Compound; Space group; Functional; Volume [Å³ per atom]; observed
Ir1 K1 Se2; No. 164; SevenNet-l3i5 (machine-learned potential); 24.3; -
spinel MnFe2O4; Fd-3m; r2SCAN meta-GGA; 10.8; volume 10.96 Å³/atom (diffraction)
YAuSe2; Ima2; r2SCAN meta-GGA; 23.9; -
Li2CuCo(PO4)2; P21/m; r²SCAN+U; 10.1; -